{"formula": "Sc2Al", "sg": "I4/mmm", "xc": "revTPSS", "near-Fermi-level density of states (DOS, window half-width ≈ 0.2 eV) [states/eV per atom]": 0.953, "Fermi-surface average of v_F [10⁵ m/s]": 2.581}
{"formula": "BaGaGe", "sg": "P-6m2", "case": "using the BaAuGe cell parameters", "xc": "r2SCAN", "near-Fermi-level density of states (DOS, window half-width ≈ 0.2 eV) [states/eV per atom]": 0.493, "Fermi-surface average of v_F [10⁵ m/s]": 5.587, "intraband plasma frequency ω_p (isotropic average) [eV]": 4.041, "intraband plasma energy for polarisation parallel to the basal plane [eV]": 4.666, "ω_p ∥ c [eV]": 2.333, "direction-averaged ρλ [10⁻¹⁶ Ω m²]": 18.97}
{"formula": "Pt2Pd3Si4", "sg": "P3m1", "case": "using the Pt2Ni3Si4 cell parameters", "xc": "HISS", "remark": "doubtful: it relaxed to a cell whose proportions differ from the given one's by over 8%", "near-Fermi-level density of states (DOS, window half-width ≈ 0.2 eV) [states/eV per atom]": 0.270}
{"formula": "Pt3In", "sg": "I4/mmm", "case": "(100) slab, 4.1 Å thick film", "xc": "MS-B86bl", "near-Fermi-level density of states (DOS, window half-width ≈ 0.2 eV) [states/eV per atom]": 0.952}
{"formula": "PtAu5", "sg": "Cmmm", "case": "-3.6% equibiaxial strain in (100)", "xc": "AM05", "near-Fermi-level density of states (DOS, window half-width ≈ 0.2 eV) [states/eV per atom]": 0.275}
{"formula": "Sr2PdAg", "sg": "Fm-3m", "case": "(110) surface, 7.9 Å film", "xc": "r2SCAN", "near-Fermi-level density of states (DOS, window half-width ≈ 0.2 eV) [states/eV per atom]": 0.475}
{"formula": "NiIn", "sg": "P6/mmm", "case": "using the CuIn cell parameters", "xc": "PBEsol", "near-Fermi-level density of states (DOS, window half-width ≈ 0.2 eV) [states/eV per atom]": 0.550, "max. atomic spin moment m_s [Bohr magnetons]": 0.000, "intraband plasma frequency ω_p (isotropic average) [eV]": 4.808, "intraband plasma energy for polarisation parallel to the basal plane [eV]": 2.748, "ω_p ∥ c [eV]": 7.365, "direction-averaged ρλ [10⁻¹⁶ Ω m²]": 13.93}
{"formula": "Ba2IrZnO6", "sg": "Fm-3m", "xc": "AM05+U", "remark": "not the ground state", "near-Fermi-level density of states (DOS, window half-width ≈ 0.2 eV) [states/eV per atom]": 0.495, "spin polarisation in the vicinity of the Fermi level [%]": 20.05, "max. atomic spin moment m_s [Bohr magnetons]": 1.116}
{"formula": "MnNi2Li", "sg": "Fm-3m", "xc": "MS-B86bl", "remark": "doubtful", "near-Fermi-level density of states (DOS, window half-width ≈ 0.2 eV) [states/eV per atom]": 0.474}
{"formula": "CaY3Pt4Zn2", "sg": "C2", "case": "using the CaY3Pt4Cd2 cell parameters", "xc": "HSE06", "near-Fermi-level density of states (DOS, window half-width ≈ 0.2 eV) [states/eV per atom]": 0.422}
{"formula": "PtNi", "sg": "Pmmn", "xc": "WC", "near-Fermi-level density of states (DOS, window half-width ≈ 0.2 eV) [states/eV per atom]": 1.563, "Fermi-surface average of v_F [10⁵ m/s]": 2.504, "spin polarisation in the vicinity of the Fermi level [%]": -51.39, "max. atomic spin moment m_s [Bohr magnetons]": 0.715, "observed": "Ni0.5Pt0.5 (alloy, Fm-3m): ordered moment 0.28 μB (for Ni, magnetic diffuse neutron scattering)"}
{"formula": "CaAg5Ga", "sg": "I-4m2", "xc": "HSE06", "near-Fermi-level density of states (DOS, window half-width ≈ 0.2 eV) [states/eV per atom]": 0.295}
{"formula": "Ni4Zn3Al", "sg": "I4/mmm", "case": "under 7.5 GPa pressure", "xc": "HSE06", "near-Fermi-level density of states (DOS, window half-width ≈ 0.2 eV) [states/eV per atom]": 0.262}
{"formula": "TaNbPt", "sg": "Fmmm", "xc": "PBEsol", "near-Fermi-level density of states (DOS, window half-width ≈ 0.2 eV) [states/eV per atom]": 0.841, "VRH shear modulus G [GPa]": 100.5, "Hill Young's modulus E_H [GPa]": 264.5, "intraband plasma frequency ω_p (isotropic average) [eV]": 3.573, "direction-averaged ρλ [10⁻¹⁶ Ω m²]": 14.00, "Poisson's ratio (Voigt–Reuss–Hill average)": 0.317}
{"formula": "ScPdIn2", "case": "(001)-oriented film, thickness: approx. 11 Å, indexing: ordered cell, substitution: Sn for outermost In", "xc": "PBEsol", "near-Fermi-level density of states (DOS, window half-width ≈ 0.2 eV) [states/eV per atom]": 0.810}
{"formula": "Zr2MoPd", "sg": "Fm-3m", "xc": "r2SCAN", "near-Fermi-level density of states (DOS, window half-width ≈ 0.2 eV) [states/eV per atom]": 0.443, "intraband plasma frequency ω_p (isotropic average) [eV]": 3.612, "direction-averaged ρλ [10⁻¹⁶ Ω m²]": 18.80}
{"formula": "Al4MnPd5", "sg": "P4/mmm", "xc": "PBEsol+SOC", "remark": "not the ground state; doubtful", "near-Fermi-level density of states (DOS, window half-width ≈ 0.2 eV) [states/eV per atom]": 0.417}
{"formula": "HfGe2", "sg": "I4/mmm", "xc": "PBEsol", "near-Fermi-level density of states (DOS, window half-width ≈ 0.2 eV) [states/eV per atom]": 0.777, "Fermi-surface average of v_F [10⁵ m/s]": 4.876, "energy per atom referenced to the Cmcm structure [meV per atom]": 214.2}
{"formula": "Co5In2Ni", "sg": "R3m", "xc": "r2SCAN", "remark": "doubtful: the average over energy may be far from the value at the Fermi level itself, and can even change the other way", "near-Fermi-level density of states (DOS, window half-width ≈ 0.2 eV) [states/eV per atom]": 0.746}
{"formula": "LaSc2InN4", "sg": "I4/mmm", "case": "using the YSc2InN4 cell parameters", "xc": "PBEsol", "near-Fermi-level density of states (DOS, window half-width ≈ 0.2 eV) [states/eV per atom]": 0.225}
{"formula": "In2AsSb", "sg": "C2/m", "case": "(100) surface, 13.5 Å film", "xc": "HSE06", "near-Fermi-level density of states (DOS, window half-width ≈ 0.2 eV) [states/eV per atom]": 0.410}
{"formula": "ordered Mg0.25Hg0.75S0.5Se0.5", "sg": "R-3m", "xc": "PBEsol", "near-Fermi-level density of states (DOS, window half-width ≈ 0.2 eV) [states/eV per atom]": 0.408}
{"formula": "Au2AgSn4", "sg": "R-3m", "xc": "r2SCAN", "near-Fermi-level density of states (DOS, window half-width ≈ 0.2 eV) [states/eV per atom]": 0.385, "VRH shear modulus G [GPa]": 15.02, "Hill Young's modulus E_H [GPa]": 42.25, "elastic tensor component C11 [GPa]": 94.32, "elastic tensor component C12 [GPa]": 73.17, "elastic tensor component C13 [GPa]": 58.09}
{"formula": "ZnNbCu4", "sg": "F-43m", "case": "on the lattice of MgNbCu4", "xc": "PBEsol+SOC", "near-Fermi-level density of states (DOS, window half-width ≈ 0.2 eV) [states/eV per atom]": 0.886}
{"formula": "Mg6AuBi2", "sg": "P-62m", "case": "(10-10) slab, 13.2 Å thick film", "xc": "r2SCAN+SOC", "near-Fermi-level density of states (DOS, window half-width ≈ 0.2 eV) [states/eV per atom]": 0.157}
{"formula": "In4S2SeTe3", "sg": "Imm2", "case": "on the lattice of Sb4S2SeTe3", "xc": "PBEsol", "near-Fermi-level density of states (DOS, window half-width ≈ 0.2 eV) [states/eV per atom]": 0.539}
{"formula": "TiMo2Si2C5", "sg": "R3m", "case": "-2% equibiaxial strain in (0001)", "xc": "HSE06", "near-Fermi-level density of states (DOS, window half-width ≈ 0.2 eV) [states/eV per atom]": 0.359, "elastic strain energy [meV per atom]": 12.31, "average in-plane stress (tensile positive) [GPa]": -8.604}
{"formula": "NbFeNiSi2", "sg": "I-4m2", "case": "using the ZrFeNiSi2 cell parameters", "xc": "HSE06", "near-Fermi-level density of states (DOS, window half-width ≈ 0.2 eV) [states/eV per atom]": 0.409}
{"formula": "L12 Fe3Ge", "case": "uniaxial strain ∥ [111]: -3%, transverse dimensions constant", "xc": "LDA", "near-Fermi-level density of states (DOS, window half-width ≈ 0.2 eV) [states/eV per atom]": 0.982, "Fermi-surface average of v_F [10⁵ m/s]": 1.962, "spin polarisation in the vicinity of the Fermi level [%]": -61.58, "max. atomic spin moment m_s [Bohr magnetons]": 2.061, "observed": "unstrained Fe3Ge (Pm-3m): ordered moment 2.2 μB (for Fe, by magnetisation measurements)"}
{"formula": "bcc Si", "xc": "WC", "near-Fermi-level density of states (DOS, window half-width ≈ 0.2 eV) [states/eV per atom]": 0.447, "Fermi-surface average of v_F [10⁵ m/s]": 18.18}
{"formula": "RuGe2", "sg": "C2/m", "case": "under 5 GPa pressure", "xc": "PBEsol", "near-Fermi-level density of states (DOS, window half-width ≈ 0.2 eV) [states/eV per atom]": 0.211}
{"formula": "MnAl6Ge2", "sg": "P-62m", "xc": "r2SCAN+rVV10", "near-Fermi-level density of states (DOS, window half-width ≈ 0.2 eV) [states/eV per atom]": 0.285}